{"formula": "orthorhombic ZnAl2As4", "sg": "Pna2_1, orthorhombic", "xc": "HSE06", "calculated band gap E_g [eV]": 1.90}
{"formula": "tetragonal CaSiAs2", "sg": "I-42d, tetragonal", "xc": "HSE06", "calculated band gap E_g [eV]": 1.47}
{"formula": "trigonal BaAlGeH", "sg": "P3m1, trigonal", "case": "(0001) in-plane biaxial strain of -2%", "xc": "GGA-PBE", "calculated band gap E_g [eV]": 0.79}
{"formula": "rhombohedral LuPtI", "sg": "R-3m, rhombohedral", "xc": "HSE06", "calculated band gap E_g [eV]": 0.65}
{"formula": "rhombohedral La2MgBe2O6", "sg": "R-3m, rhombohedral", "xc": "HSE06", "calculated band gap E_g [eV]": 4.82}
{"formula": "hexagonal La2O3", "sg": "P-3m1", "case": "at 5 GPa", "lab value": "La2O3 (P-3m1) at ambient pressure: band gap 5.4 eV (single crystal, optical absorption edge)", "xc": "PBEsol+D3(BJ)", "calculated band gap E_g [eV]": 3.75}
{"formula": "rhombohedral TlLiIBr", "sg": "R3m, rhombohedral", "xc": "GGA-PBEsol", "calculated band gap E_g [eV]": 1.80}
{"formula": "rhombohedral ordered GeS0.5Te0.5", "sg": "R3m, rhombohedral", "case": "(0001) in-plane biaxial strain of -0.5%", "xc": "GLLB-SC", "calculated band gap E_g [eV]": 0.92}
{"formula": "MgCdSSe", "sg": "R3m", "case": "+2.25% uniaxial strain along [11-20]", "xc": "HSE06@PBE", "calculated band gap E_g [eV]": 2.52}
{"formula": "orthorhombic ZrSiO4 (zirconium(IV) silicate)", "sg": "Cmmm, orthorhombic", "lab value": "ZrSiO4 (I41/amd): band gap 7.1 eV (estimate from synchrotron-excited luminescence spectra)", "xc": "GW (G₀W₀@PBE)", "calculated band gap E_g [eV]": 3.21}
{"formula": "hexagonal PbI2 (plumbous iodide)", "sg": "P6_3/mmc, hexagonal", "lab value": "PbI2 (hexagonal, P-3m1): band gap 2.3 eV (300 K, direct)", "xc": "HSE06+D3", "calculated band gap E_g [eV]": 2.41}
{"formula": "tetragonal Li2BeO2", "sg": "I-42d, tetragonal", "xc": "r²SCANh", "calculated band gap E_g [eV]": 7.41}
{"formula": "orthorhombic Na2Ag2GeO4", "sg": "Pban, orthorhombic", "xc": "HSE06", "calculated band gap E_g [eV]": 2.10}
{"formula": "orthorhombic Cs2La3Bi3F20", "sg": "Fmm2, orthorhombic", "xc": "HSE06", "calculated band gap E_g [eV]": 6.54}
{"formula": "stannite Cu2HgGeTe4", "sg": "I-42m, tetragonal", "xc": "r²SCAN+rVV10", "calculated band gap E_g [eV]": 0.00}
{"formula": "tetragonal PbZr(AsO4)2", "sg": "I-4, tetragonal", "xc": "HSE06", "calculated band gap E_g [eV]": 3.51}
{"formula": "trigonal BeZnS2", "sg": "P3m1, trigonal", "case": "(0001) in-plane biaxial strain of +3%", "xc": "HSE06@PBE", "calculated band gap E_g [eV]": 4.41}
{"formula": "tetragonal AgIn2PS2", "sg": "I-4m2, tetragonal", "xc": "HSE06", "calculated band gap E_g [eV]": 1.19}
{"formula": "trigonal Rb2AgIrBr6", "sg": "P-3m1, trigonal", "xc": "HSE06", "calculated band gap E_g [eV]": 2.71}
{"formula": "MgZn2O3", "sg": "I-4m2", "case": "+4.5% uniaxial strain along [001]", "lab value": "MgZn2O3 (alloy, P63mc): band gap 3.99 eV (film, optical transmission)", "xc": "GGA-PBEsol", "calculated band gap E_g [eV]": 1.33}
{"formula": "AgBr", "sg": "Fm-3m", "case": "on the lattice of AgCl", "lab value": "unstrained AgBr (NaCl structure, Fm-3m): band gap 2.6 eV (298 K)", "xc": "GGA-PBE", "calculated band gap E_g [eV]": 0.65}
{"formula": "Be3B14", "sg": "R3m", "xc": "r²SCAN", "calculated band gap E_g [eV]": 0.00}
{"formula": "Tl4Pb3Se5", "sg": "R-3m", "xc": "HSE06", "calculated band gap E_g [eV]": 0.18}
{"formula": "monoclinic Ba2LaNbO6", "sg": "C2/m, monoclinic", "xc": "HSE06", "calculated band gap E_g [eV]": 4.58}